formula, symmetry, theory, result, experiment
CoV2O4, I41/amd, r2SCAN+U, bulk modulus 187 GPa, "CoV2O4 (Fd-3m): bulk modulus 178 GPa (powder, 295 K, synchrotron XRD in a diamond anvil cell)"
Br|Si3|H at −2.5% strain with 19.3×10¹² electrons per cm², -, "VASP (PBE, rigid bands)", Stark shift of the gap 28 meV; gate voltage 1.65 V; capacitance-equivalent thickness 1.43 nm, -
orthorhombic Lu₂Ba₂S₅, #36, DFT-HSE06, theoretical least direct gap 2.38 eV, -
monoclinic TaTe₂Cl₆, #12, DFT-HSE06, theoretical least direct gap 1.66 eV, -
hexagonal Y₂O₂S, -, r2SCAN+rVV10, shear modulus 72.3 GPa; Young's modulus 183 GPa, -
tetragonal GaCsCl₄, #82, DFT-HSE06, theoretical band gap 6.2 eV, -
KSrBiF6, P3, DFT-r2SCAN, electronic permittivity by r2SCAN 2.53, -
tetragonal NiRb₂Br₆, #139, r2SCAN+rVV10, theoretical Kane energy of the transition across the least direct gap 3.09 eV; theoretical height of the onset of absorption above the band gap 0.12 eV, -